First-principles data

MgCd2Ni2O5 [No. 8] was studied in HISS, where its V/N equals 12.4 Å³ per atom. Within r²SCAN, CaAgIn3 [No. 107] is found to have a V/N of 25.4 Å³ per atom. Th2Ag [I4/mcm] was studied in r²SCAN, where its V/N equals 28.0 Å³ per atom. As measured, it has a volume of 28.06 Å³/atom (diffraction). As2Te2Se [No. 166] was studied in optB86b-vdW, where its V/N equals 26.6 Å³ per atom. Within r²SCAN, K2ScF5 [C2/m] is found to have a V/N of 15.7 Å³ per atom. Within LDA, CaMgTe2 [No. 166] is found to have a V/N of 27.4 Å³ per atom. Within r²SCAN+rVV10, Tl2MnPa2S6 [No. 12] is found to have a V/N of 27.6 Å³ per atom. Within r²SCAN, RaLuAgS3 [No. 12] is found to have a V/N of 25.0 Å³ per atom.